First-principles data

Crystal & Symmetry & Case & Functional & Remark & Result & experimental value \\
\hline
Zr2CuSi4 & Cmcm & - & DFT (r2SCAN) & metallic, and in good metals electrons carry most of the heat & electronic contribution to the thermal conductivity at room temperature (Wiedemann–Franz law) 28 W/(m K); B/G 1.37; compressional wave velocity 7.07 km/s; speed of sound (transverse waves) 4.30 km/s; average sound velocity 4.75 km/s; Debye temperature θ$_D$ 561 K; minimum lattice thermal conductivity 1.4 W/(m K) & - \\
Al$_2$PdPt$_3$Y$_2$ & P3m1, #156 & - & DFT (r2SCAN) & metallic, and in good metals electrons carry most of the heat & electronic contribution to the thermal conductivity at room temperature (Wiedemann–Franz law) 38 W/(m K); B/G 2.76; compressional wave velocity 4.33 km/s; speed of sound (transverse waves) 2.14 km/s; average sound velocity 2.40 km/s; Debye temperature θ$_D$ 270 K; minimum lattice thermal conductivity 0.68 W/(m K) & - \\
Zr2Ga3 & Fdd2 & - & DFT (r2SCAN) & metallic, and in good metals electrons carry most of the heat & electronic contribution to the thermal conductivity at room temperature (Wiedemann–Franz law) 18 W/(m K); B/G 1.63; compressional wave velocity 5.53 km/s; speed of sound (transverse waves) 3.21 km/s; average sound velocity 3.56 km/s; Debye temperature θ$_D$ 405 K; minimum lattice thermal conductivity 0.97 W/(m K) & - \\
HoInMg & P$\bar{6}$2m, #189 & - & DFT (r2SCAN) & metallic, and in good metals electrons carry most of the heat & electronic contribution to the thermal conductivity at room temperature (Wiedemann–Franz law) 22 W/(m K); B/G 1.32; compressional wave velocity 4.22 km/s; speed of sound (transverse waves) 2.59 km/s; average sound velocity 2.86 km/s; Debye temperature θ$_D$ 292 K; minimum lattice thermal conductivity 0.61 W/(m K) & - \\
GeN$_2$Sc$_3$ & P6$_3$/mmc, #194 & - & DFT (r2SCAN) & without scattering by electrons; metallic, and in good metals electrons carry most of the heat; the lattice part leaves out scattering by electrons, so may be too high & electronic contribution to the thermal conductivity at room temperature (Wiedemann–Franz law) 22.00 W/(m K); r2SCAN phonon thermal conductivity in the a direction at room temperature from Boltzmann transport theory 8.21 W/(m K); BTE-calculated b-direction phonon thermal conductivity κ$_{ph}$ at room temperature in r2SCAN 8.21 W/(m K); c-axis phonon thermal conductivity κ$_{ph}$ at room temperature (Boltzmann transport equation, r²SCAN meta-GGA) 5.76 W/(m K); direction-averaged phonon thermal conductivity of the isotopically pure crystal at room temperature from the Boltzmann transport equation with r2SCAN 7.55 W/(m K); lattice thermal conductivity along the most conductive direction at room temperature (BTE, r2SCAN) 8.21 W/(m K) & - \\
BaNb$_4$O$_6$ & P4/mmm, #123 & T/K = 300 & DFT (r2SCAN) & metallic, and in good metals electrons carry most of the heat; the lattice part leaves out scattering by electrons, so may be too high & electronic contribution to the thermal conductivity at room temperature (Wiedemann–Franz law) 29 W/(m K); phonon thermal conductivity along the a axis 14 W/(m K); lattice contribution to the b-axis thermal conductivity 14 W/(m K); κ$_L$,c 6.8 W/(m K) & - \\
Bi$_3$MnRh & Cmmm, #65 & - & r2SCAN+rVV10 & metallic, and in good metals electrons carry most of the heat & κ$_e$ at room temperature (Wiedemann–Franz, PBEsol) 7.6 W/(m K); B/G 3.72; compressional wave velocity 2.46 km/s; speed of sound (transverse waves) 1.10 km/s; average sound velocity 1.24 km/s; Debye temperature θ$_D$ 126 K; minimum lattice thermal conductivity 0.30 W/(m K) & Debye temperature = 107 K (orthorhombic layered, calorimetric, low-temperature heat capacity) \\
N$_2$Sc$_3$Sn$_2$Ti & P3m1, #156 & - & DFT (r2SCAN) & metallic, and in good metals electrons carry most of the heat & electronic contribution to the thermal conductivity at room temperature (Wiedemann–Franz law) 35 W/(m K); B/G 1.49; compressional wave velocity 6.45 km/s; speed of sound (transverse waves) 3.84 km/s; average sound velocity 4.25 km/s; Debye temperature θ$_D$ 500 K; minimum lattice thermal conductivity 1.2 W/(m K) & - \\